DFT results

* ordered Cd0.5Zn0.5Se (P3m1): GW (G0W0 from PBE) computed band gap 1.6 eV [experimental value: Cd0.5Zn0.5Se (alloy, F-43m): band gap = 2.1 eV (experimental value quoted from Adachi's 2009 compilation)]
* C6H10ClN3 (C2/c): r2SCAN+rVV10 energy above hull 127 meV/atom, cohesive energy 4.50 eV/atom, density 1.39 g/cm³
* Tl2NdTbS4 (P2/m): r2SCAN+rVV10 shifted to the HSE06 gap (remark: 4f levels left out) computed onset above band gap 0.94 eV, onset of direct absorption at 10 per μm 3.77 eV, direct absorption at 589 nm 0.00 per μm, efficiency of an ideal solar cell 0.5 μm thick by direct absorption 3.4 %
* Mg2PtSi (P6_3/mmc), free carriers (electrons): r2SCAN + spin-orbit coupling (remark: The undoped crystal's own electrons and holes change the coefficient by 10 μV/K or more up to 10²¹ per cm³ at 300 K, up to 10²¹ at 600 K and up to 10²¹ at 900 K, and the second set's often at heavier doping and lower temperature too. Those values, of which some even have their sign reversed, hang on the overlap, and on giving electrons and holes the same relaxation time) Seebeck coefficient at 300 K (doping 1e+18 per cm³) 1 μV/K, Seebeck coefficient at 300 K (doping 1e+19 per cm³) 1 μV/K, Seebeck coefficient at 300 K (doping 1e+20 per cm³) 1 μV/K
* clinopyroxene CaMnSi2O6: HSE06 computed band gap 4.6 eV
* aluminum antimonide (111)B (F-43m) covered by aluminum(111) (Fm-3m), lattice match 3: r2SCAN+rVV10 shortest distance across 2.71 Å, interface dipole -1.00 eV
* SrIrGaSn (R3m): r²SCAN volume 24 Å³/atom
* BaSnGeO5 (C2/c): r2SCAN + spin-orbit coupling r2SCAN gap with the coupling 3.01 eV
* (0 1 0)-oriented GaTaO4 surface (Pbcn), 11.6 Å thick layer: GGA-PBEsol surface ionization energy 7.1 eV
* Mg3Zn7 (P63/mmc): r²SCAN computed band gap 0.0 eV
* (1 1 0)-oriented Mn3P surface (I-4), 12.4 Å thick layer: SevenNet-0 (machine-learned potential) surface energy 1.7 J/m2
* TaNb2Tc3 (P4/mmm): r²SCAN permittivity at 633 nm (ε1) 8.9, permittivity at 633 nm (ε2) 55
* GaAl2N3 (P4/nmm), (110) in-plane biaxial strain of +1.2%: HSE06 computed smallest direct gap 3.732 eV [experimental value: GaAl2N3 (alloy, P63mc): band gap = 4.87 eV (film, optical transmittance and reflectance)]
* amorphous Se0.53Sb0.29Te0.1Ge0.08: r2SCAN+rVV10 (remark: a learned potential made the glass) density 5.06 g/cm³
* Ag2Ga2STe3 (C2), at 1.5 GPa: r²SCAN lowest optical phonon at the zone centre (negative if imaginary) 22.68 cm⁻¹
* Rb6MgO4 (P63mc): r2SCAN shifted to the HSE06 gap computed onset above band gap 0.39 eV, onset of direct absorption at 10 per μm 3.48 eV, direct absorption at 589 nm 0.00 per μm, efficiency of an ideal solar cell 0.5 μm thick by direct absorption 4.0 %